Calculated properties

| formula | space group | theory | remark | V/N [Å³ per atom] | lab value |
|---|---|---|---|---|---|
| LiCaCl<sub>3</sub> | Cmc2<sub>1</sub>, no. 36 | HSE06+D3 | - | 23.9 | - |
| LiCu<sub>2</sub>AsS<sub>4</sub> | I-42m, no. 121 | DFT-r2SCAN | - | 18.8 | - |
| PdNi<sub>2</sub>ZnCd<sub>2</sub> | I4mm, no. 107 | SevenNet-0 (machine-learned potential) | - | 15.0 | - |
| La<sub>3</sub>V<sub>4</sub>Fe<sub>3</sub> | P6<sub>3</sub>/mmc, no. 194 | DFT-r2SCAN | - | 19.5 | - |
| CaMgCu | I4mm, no. 107 | PET-OMat-S (machine-learned potential) | - | 22.4 | - |
| C<sub>14</sub>H<sub>11</sub>N<sub>3</sub>S<sub>2</sub> | P-1, no. 2 | r2SCAN+rVV10 | - | 10.0 | - |
| SnGe<sub>5</sub>Se<sub>5</sub>Te | P3m1, no. 156 | DFT-PBEsol | - | 23.3 | - |
| α-MoO3 | Pnma | DFT-HSE06 | it relaxed far from the starting structure | 14.6 | volume = 12.69 Å³/atom (diffraction) |
| In<sub>2</sub>B<sub>2</sub>As<sub>3</sub>Sb | Fmm2, no. 42 | DFT-r2SCAN | - | 21.7 | - |
| ZnIn<sub>2</sub>TeS<sub>3</sub> | P2/m, no. 10 | r2SCAN+rVV10 | - | 25.4 | - |
| HfPt5P | P4/mmm | DFT-r2SCAN | - | 15.8 | - |
| delta-Y<sub>2</sub>S<sub>3</sub> | - | LAK | - | 24.6 | volume = 23.57 Å³/atom (293 K, diffraction) |